Calculated properties

formula & space group & system & theory & remark & result & experimental value \\
\hline
filled skutterudite EuOs$_4$Sb$_{12}$ & - & - & HSE06+D3 & - & volume 23 Å³/atom & - \\
F-43m InAs(110) on Fm-3m BaF2(110) & - & - & r2SCAN+rVV10 & - & work of separation 0.658 J/m²; shortest distance across 2.24 Å; interface dipole 2.01 eV & - \\
KClF$_2$ & C2/m & - & r²SCAN & doubtful & hole mass (harmonic mean over directions) 4.225 m_e & - \\
Sc$_3$N & C2/m & - & r²SCAN & - & density 3.44 g/cm³; energy above competing phases 16 meV/atom; cohesive energy 5.30 eV/atom; states at Fermi level 0.46 per eV per atom & - \\
Hg$_3$Cs$_2$Ge$_2$S$_8$ & P-1 & - & r2SCAN+rVV10 & - & bulk over shear modulus 2.18; longitudinal sound speed 2.56 km/s; transverse sound speed 1.37 km/s; mean sound speed 1.53 km/s; Debye temperature 150 K; minimum lattice thermal conductivity 0.32 W/(m K) & - \\
Tm$_2$Te$_3$ & Fddd & - & r2SCAN+rVV10 & - & shear modulus 26.1 GPa; Young's modulus 63.9 GPa; Poisson ratio 0.22; density 7.25 g/cm³; hydrostatic bulk modulus 38.4 GPa; universal anisotropy index 0.26 & - \\
Ge$_7$Si$_{25}$ & P1 & p-type transport & r2SCAN + spin-orbit coupling & The undoped crystal's own electrons and holes change the coefficient by 10 μV/K or more up to 10¹⁸ per cm³ at 600 K and up to 10¹⁹ at 900 K, and the second set's often at heavier doping and lower temperature too. Those values hang on the gap, and on giving electrons and holes the same relaxation time. r2SCAN usually makes a gap too narrow. HSE06 gives these bands a gap of 1.03 eV & highest power factor over relaxation time (300 K) 9.8 ×10¹⁰ W/(m K² s); highest power factor over relaxation time (600 K) 31 ×10¹⁰ W/(m K² s); highest power factor over relaxation time (900 K) 55 ×10¹⁰ W/(m K² s) & - \\
Ta8Ru & I4/mmm & (100) surface, 9.7 Å film & MS-B86bl & - & work function 3.8 eV & - \\
Pb7SnTe8 & Fm-3m & - & GW (G₀W₀@r2SCAN) & - & quasiparticle weight at valence top 0.77; quasiparticle weight at conduction bottom 0.78 & - \\
Ni$_9$FeTa$_2$ & P4/mmm & - & r²SCAN & - & electrons per atom (filled shells, Ta 5d) 4.1; band centre from the Fermi level (filled shells, Ta 5d) -4.17 eV; electrons per atom (filled shells, Fe 3d) 6.5; band centre from the Fermi level (filled shells, Fe 3d) -4.04 eV; electrons per atom (filled shells, Ni 3d) 8.8; band centre from the Fermi level (filled shells, Ni 3d) -2.81 eV & - \\
CdZnMg$_4$O$_6$ & C2/m & - & r²SCAN & - & mean distance from Cd to its 6 nearest neighbours 2.275 Å; mean distance from Zn to its 6 nearest neighbours 2.189 Å & - \\
Zr$_2$BiSe$_6$ & C2/m & - & r2SCAN+rVV10 & - & shear modulus 12.9 GPa; Young's modulus 34.5 GPa; Poisson ratio 0.34; density 5.94 g/cm³; hydrostatic bulk modulus 31.9 GPa; universal anisotropy index 8.9 & - \\
C$_3$H$_{13}$CaO$_{11}$P & P2$_1$ & - & r2SCAN+rVV10 & - & electron density of states mass 1.7 m_e; effective density of conduction states at 300 K 5.5e+19 per cm³; distance to the next conduction band 0.11 eV; hole mass 2.7 m_e; hole density of states mass 4.1 m_e; effective density of valence states at 300 K 2.1e+20 per cm³ & - \\
Ba$_8$As$_3$P$_2$ & P2/m & - & r2SCAN+rVV10 & - & bulk modulus 21 GPa & - \\
sillenite-type Bi$_{12}$GeO$_{20}$ & - & - & r²SCAN & - & shear modulus 33.1 GPa; Young's modulus 84.3 GPa; Poisson ratio 0.27; density 9.10 g/cm³; hydrostatic bulk modulus 62.2 GPa; universal anisotropy index 0.55 & shear modulus 34.95 GPa (cubic, single crystal, 295 K, Hill average of single-crystal constants, adiabatic, resonance), Young's modulus 82 GPa, Poisson's ratio 0.28, density 9.2 g/cm³ (cubic, X-ray density), bulk modulus 63 GPa (powder, synchrotron X-ray diffraction under pressure) \\
ZrCe$_2$Ca$_3$N$_6$ & C2/m & at T = 600 K & r²SCAN & - & frequency below which heat is carried in 100 nm grains (50%) 86 cm-1; frequency below which heat is carried in 100 nm grains (90%) 257 cm-1 & - \\
HfSn$_2$O$_4$ & P4$_2$/mbc & - & MACE-MPA-0 (machine-learned potential) & - & energy of formation -2.4 eV/atom & - \\
MoPdRb$_2$S$_4$ & Fddd & - & r2SCAN+rVV10 & - & energy above hull 24 meV/atom; cohesive energy 4.07 eV/atom; density 3.88 g/cm³ & - \\
Pd12GaSn3 & P4/mmm & - & r²SCAN & - & energy of formation -0.5 eV/atom & - \\
Re$_4$Si$_7$ & Cm & - & HSE & - & energy of formation -0.5 eV/atom & - \\
tetragonal TiSrO$_3$ & I4/mcm & Ce$_{Sr}$ & HSE & further charges may be stable; By its imaginary polar vibration the perfect crystal would distort at 0 K, and these numbers are for the undistorted form & transition level above valence band (+2/+1) 1.37 eV; transition level below conduction band (+2/+1) 2.02 eV & - \\
Sc$_3$Ho$_2$Se$_6$ & C2/m & (131) facet & r2SCAN+rVV10 & - & work function 3.1 eV & - \\
amorphous Si57Ca43 oxynitride with 31% N & - & - & r2SCAN+rVV10 & a learned potential made the glass; this method failed its lab check; its conductivities tend to be low & Allen-Feldman thermal conductivity at 300 K 0.885 W/(m K); thermal diffusivity at 300 K 0.428 mm²/s & - \\
Ni$_2$CoLa$_6$ & P2$_1$/c & - & r²SCAN & - & net moment 0.0 μB/atom & - \\